Simulation summary

## W2CuBiO8 [P-1]
HSE06 hybrid DFT results
computed minimum vertical gap between the valence and conduction bands: 2.38 eV
experimental value: smallest direct gap = 1.97 eV (triclinic, powder, steady-state photoluminescence)